| Compound | Symmetry | Case | Functional | Remark | Highest-frequency Γ mode without LO–TO splitting [cm-1] | measured |
|---|---|---|---|---|---|---|
| SbI3Br2Cl6 | P-1 | at 6 GPa | r2SCAN+D3(BJ) | without LO-TO splitting | 390 | - |
| rock-salt InN | Fm-3m | -1.6% biaxial strain in the (001) plane | GFN1-xTB (tight binding) | without LO-TO splitting | 287 | InN (F-43m): highest zone-centre phonon = 457 cm⁻¹ (film, Raman scattering) |
| Ag2 Pb1 S2 Se2 Si1 | No. 42 | - | HSE06 | without LO-TO splitting | 509 | - |
| ScCuSn | P6$_3$mc, hexagonal | - | HSE06 | without LO-TO splitting | 259 | - |
| Nb$_3$Ir | Pm$\bar{3}$n, cubic | - | r2SCAN | without LO-TO splitting | 301 | - |
| Cd$_7$S$_3$SeTe$_3$ | R3m, rhombohedral | - | SevenNet-0 (machine-learned potential) | without LO-TO splitting | 233 | - |
| BiCu$_2$AlSe$_4$ | I$\bar{4}$2m, tetragonal | - | r2SCAN+rVV10 | without LO-TO splitting | 361 | - |
| Nb$_3$TiMo$_4$ | P4/mmm, tetragonal | - | r2SCAN | without LO-TO splitting | 277 | - |
| LaRu$_2$B$_2$ | Fddd, orthorhombic | - | PBEsol | without LO-TO splitting | 744 | - |
| Ca$_2$PtRhO$_6$ | C2/m, monoclinic | - | r2SCAN | without LO-TO splitting | 667 | - |
| ZnS | R3m, rhombohedral | under biaxial strain of +1.5% in the (0001) plane | PBEsol | without LO-TO splitting | 332 | unstrained ZnS (F-43m): highest zone-centre phonon = 277 cm⁻¹ (Raman scattering at room temperature) |
| Al4CO4 | Cmc21 | - | r2SCAN | without LO-TO splitting | 919 | - |
| V$_3$C$_2$N | Immm, orthorhombic | +1.5% biaxial strain in (001), no Poisson relaxation | PBEsol | without LO-TO splitting | 677 | - |
| Sc$_2$RhAu | P4/mmm, tetragonal | - | r2SCAN | without LO-TO splitting | 280 | - |
| V2WMo | Fm-3m | - | PET-MAD-S 1.6 (machine-learned potential) | without LO-TO splitting | 262 | - |
| Hf$_2$CrMn$_3$ | R$\bar{3}$m, rhombohedral | -0.75% strain applied along the [1$\bar{1}$00] axis | MACE-MPA-0 (machine-learned potential) | without LO-TO splitting | 340 | - |